First-principles data

1. PdNF in P-1, #2: r2SCAN+rVV10 Pugh's ductility index (B/G) 3.05, vl 3.57 km s⁻¹, shear-wave speed cs 1.71 km s⁻¹, average acoustic velocity 1.92 km s⁻¹, Debye temperature (ΘD) 239 K, minimum lattice contribution to the thermal conductivity 0.68 W m-1 K-1
2. LaSeCl in Pnma: r2SCAN+rVV10 energy above the ground-state hull 0.0 meV atom⁻¹, crystal binding energy relative to isolated atoms 5.36 eV/atom, density 5.59 g cm⁻³
3. MgMnP2O7 in P-1, #2: r2SCAN+U C44 43.1 GPa, C55 39.5 GPa, C66 47.5 GPa, C14 0.7 GPa, C15 30.9 GPa, C16 0.5 GPa
4. As4Se5 in P21/m, #11, on the lattice of As4S5: r2SCAN+D3(BJ) lowest q = 0 optical phonon frequency ν_opt (minus sign if imaginary) 24.77 1/cm
5. MoPd2Zn in P4/mmm, #123: r2SCAN ΔHf -0.3 eV/atom
6. K2PbVCl6 in P-1: r2SCAN+U+rVV10 ΔHf -1.8 eV/atom
7. La2AgZn4In3 in P-4m2, #115: r2SCAN occupation n_5d per La atom 2.4, DOS-weighted average of E − EF over occupied La 5d states -1.87 eV, occupation n_4f per La atom 0.1, DOS-weighted average of E − EF over occupied La 4f states -1.32 eV, occupation n_4d per Ag atom 9.8, DOS-weighted average of E − EF over occupied Ag 4d states -4.85 eV
8. BiSb3S4Te2 in Cm, #8: PET-OMAD-S+D3(BJ) (machine-learned potential) (remark: doubtful: the cell and its end members may not have kept one structure) mixing enthalpy with respect to R3m Bi2S2Te and R3m Sb2S2Te -7.057 meV atom⁻¹
9. La2RhSi3 in P6/mmm, #191: r2SCAN reflectivity for light of wavelength 450 nm 44 %, reflectivity for light of wavelength 550 nm 48 %, reflectivity for light of wavelength 633 nm 48 %, reflectivity for light of wavelength 650 nm 49 %
10. Ge/In0.1875Ga0.8125As0.0625P0.9375 on Ge(110): HSE06+SOC valence band discontinuity ΔEv (positive if higher in Ge) 0.906 eV, computed Eg(Ge) 0.716 eV, computed Eg(In0.1875Ga0.8125As0.0625P0.9375) 1.848 eV
11. Ba3Al2In4 in C2/m: PET-OMAD-S (machine-learned potential) lowest q = 0 optical phonon frequency ν_opt (minus sign if imaginary) 30.00 1/cm
12. USiSe in I4/mmm, #139: MS-B86bl magnetic moment 0.5 Bohr magnetons per atom
13. Pd8AgSi2 in Immm, #71: r2SCAN occupation n_4d per Pd atom 9.3, DOS-weighted average of E − EF over occupied Pd 4d states -2.88 eV, occupation n_4d per Ag atom 9.8, DOS-weighted average of E − EF over occupied Ag 4d states -4.43 eV, occupation n_3p per Si atom 2.6, DOS-weighted average of E − EF over occupied Si 3p states -4.49 eV
14. CuTe(001)/SiS2(010): r2SCAN+rVV10 (remark: this method failed a lab check: work of separation) work of separation per unit area 0.24 J m⁻²
15. CaAl2Te4 in I422, #97: MS2 hole effective mass mh* harmonically averaged over directions 0.512 m₀
16. terbium gallium garnet (Tb3Ga5O12): r2SCAN electron DOS effective mass 0.33 m₀, effective density of states in the conduction band at room temperature 4.8e+18 per cm³, spacing of the two lowest CBs 1.11 eV, hole effective mass mh* 5.6 m₀, hole density-of-states effective mass 9.7 m₀, VB effective density of states at room temperature 7.6e+20 per cm³
17. Cu3Ga3Te4Se2 in Cc, #9: r2SCAN+rVV10 pressure coefficient of the band gap dE_g/dP 61.4 meV/GPa, computed bandgap volume deformation potential αV -3.80 eV, computed hydrostatic deformation potential of the lowest direct gap (dE/d ln V) -3.80 eV, incompressibility K 61.8 GPa
18. Ta2ZrN3 in P-62c: HSE06 electronic DOS in a window of about ±0.4 eV centered on the Fermi energy 0.181 states/eV per atom
19. LaMg(100)/TiO2(100) [P42/mnm]: r2SCAN+rVV10 (remark: this method failed a lab check: work of separation) work of separation per unit area 1.99 J m⁻²
20. Ba3In2Al in P21/c, #14: r2SCAN electric field gradient Vzz at Al 1.28 ×10²¹ V/m², Al quadrupolar asymmetry parameter ηQ 0.53, Al NQCC (absolute value) 4.55 MHz, frequency of the uppermost Al NQR line 1.30 MHz
21. C8H9ClN4O in P-1, #2: HSE06 computed energy band gap 4.3 eV
22. Sr3LaV3O12 in Cm, #8: r2SCAN average Bader volume of Sr 16.4 Å3, average Bader volume of La 18.8 Å3, average Bader volume of V 7.2 Å3, average Bader volume of O 15.0 Å3
23. Ba2GeTe2Se2 in P21/m, #11: r2SCAN+rVV10 and r2SCAN hole Fröhlich coupling constant 1.73, polaron binding energy for holes 27 meV, effective mass of the hole polaron 0.72 m₀, mean LO phonon frequency ωLO 15 meV
24. YS2 in Immm: WC E_onset (α = 10 μm⁻¹) 2.985 eV, R(589 nm) 25.57 %, refractive index at a wavelength of 589 nm 3.036, Im(ñ) at 589 nm 0.163, refractive index at a wavelength of 193 nm 2.084, Im(ñ) at 193 nm 1.946
25. ordered Hf0.25Zr0.5Ti0.25S2 in Pm, #6, sheet, 1 layer: r2SCAN+D3(BJ) computed energy band gap 1.0 eV
26. SrScMg2In4 in R-3m, #166: r2SCAN reflectivity for light of wavelength 450 nm 58 %, reflectivity for light of wavelength 550 nm 62 %, reflectivity for light of wavelength 633 nm 57 %, reflectivity for light of wavelength 650 nm 57 %
27. LaSeF in P63/mmc: HSE06 computed energy band gap 2.6 eV [experimental value: band gap 2.81 eV (powder, diffuse reflectance)]
28. Rb2Y2PtO6 in C2/m: r2SCAN electron effective mass at 13° from the normal to the bc plane 4.2 m₀, electron m* (∥ b) 6.6 m₀, electron mass 13° off the c-axis 10 m₀
29. EuPd(IO3)4 in P1, #1: r2SCAN Eu 5d projected DOS at the Fermi level (states/eV per Eu atom) 0.027, Eu 4f projected DOS at the Fermi level (states/eV per Eu atom) 4.34, Pd 4d projected DOS at the Fermi level (states/eV per Pd atom) 1.37, I 5p projected DOS at the Fermi level (states/eV per I atom) 0.097, O 2p projected DOS at the Fermi level (states/eV per O atom) 0.082
30. La2CoPt3As4 in P-4m2, #115: r2SCAN+SOC orbital magnetic moment of cobalt with spins along c 0.052 μ_B
31. Zn19SnTe20 in P-4, #81, no spin: r2SCAN+rVV10 volume 29 Å³/atom
32. Y4GeAsS2 in P2/m, #10: r2SCAN shortest Y–Ge bond length 2.83 Å, shortest Y–As bond length 2.85 Å, shortest Y–S bond length 2.86 Å